First-principles data

[DFT-PBE] Heusler Mn2VGa: spin contribution to the Mn magnetic moment = 1.39 Bohr magnetons; vs lab value: ordered moment = -1.28 μB (for Mn, 295 K, neutron diffraction at room temperature)
[DFT (r2SCAN)] Y3Mg3RhPdCu [P-6]: principal EFG component V_zz at the Rh site = 8.90 ×10²¹ V/m², asymmetry parameter of the electric field gradient at Rh = 0.00, principal EFG component V_zz at the Pd site = 6.36 ×10²¹ V/m², asymmetry parameter of the electric field gradient at Pd = 0.00, absolute value of the nuclear quadrupole coupling constant of palladium = 101 MHz, frequency of the uppermost Pd NQR line = 30.4 MHz
[DFT (r2SCAN)] LaNbIr2Al [I-4m2]: elastic modulus c11 = 175 GPa, elastic modulus c12 = 136 GPa, elastic modulus c13 = 145 GPa, elastic modulus c33 = 201 GPa, elastic modulus c44 = 15.7 GPa, elastic modulus c66 = 31.8 GPa
[DFT (r2SCAN)] K5SbO4F2 [Amm2]: n(O 2p) per atom summed over filled states = 5.2, band center ε_2p − E_VBM of occupied O states = -0.90 eV, n(F 2p) per atom summed over filled states = 5.8, band center ε_2p − E_VBM of occupied F states = -1.62 eV
[DFT (r2SCAN)] BaIrPdGe2 [I-4m2]: principal EFG component V_zz at the Ba site = -9.28 ×10²¹ V/m², asymmetry parameter of the electric field gradient at Ba = 0.00, absolute value of the nuclear quadrupole coupling constant of barium = 52.9 MHz, frequency of the uppermost Ba NQR line = 26.5 MHz, principal EFG component V_zz at the Pd site = 4.29 ×10²¹ V/m², asymmetry parameter of the electric field gradient at Pd = 0.00
[DFT (r2SCAN)] Y4Ru2Ag [R-3m] (remark: metallic, and in good metals electrons carry most of the heat): bulk/shear modulus ratio = 3.02, longitudinal elastic wave velocity (v_l) = 4.23 km s⁻¹, transverse speed of sound = 2.03 km s⁻¹, mean sound velocity v_m = 2.28 km s⁻¹, Debye temperature = 238 K, theoretical minimum κ_L = 0.57 W m⁻¹ K⁻¹
[DFT (r2SCAN)] Rh2MnGa [Fm-3m], (110) facet, top layer Rh2MnGa, then Rh2MnGa: work function = 4.60 eV
[r2SCAN+U shifted to the HSE06 gap] Sr2CoCmO6 [P-1]: refractive index at 589 nm for light polarized at 45° to b = 2.35, refractive index at 589 nm nearly normal to the bc plane = 3.16, RI at 589 nm (45° from the c axis) = 4.42
[r2SCAN+rVV10] GaZrBr7 [Pc]: average Bader volume per Ga atom = 12.7 Å³, average Bader volume per Zr atom = 13.3 Å³, average Bader volume per Br atom = 38.1 Å³
[hybrid DFT (HSE06)] In6PSb5 [C222], +2.25% shear strain between [100] and [010]: computed energy gap = 0.24 eV
[B3LYP] Magnéli phase V4O7: computed energy gap = 2.30 eV; vs lab value: band gap = 0.15 eV
[hybrid DFT (HSE06)] zircon-type HfSiO4, C hopping between interstitial positions, charge state +4: migration barrier height along [0 0 1] = 2.06 eV
[DFT (r2SCAN)] KRaGdWO6 [F-43m]: distance to the convex hull = 0.0 meV atom⁻¹, atomisation energy per atom = 6.05 eV/atom, ρ = 7.74 g/cm3, formation energy with SOC = -2.910 eV/atom
[r2SCAN with spin–orbit coupling] Hg2P3Cl [C2/c]: Seebeck coefficient α at 900 K without doping = -225 μV/K
[r2SCAN+rVV10] LaY2Te3 [Immm]: real dielectric function ε_1(633 nm) = -1.5, imaginary permittivity ε″ at 633 nm = 3.6
[r2SCAN+rVV10] Cs4TlSbCl12 [I41/amd]: distance to the convex hull = 0.0 meV atom⁻¹, atomisation energy per atom = 3.01 eV/atom, ρ = 3.89 g/cm3, formation energy with SOC = -1.673 eV/atom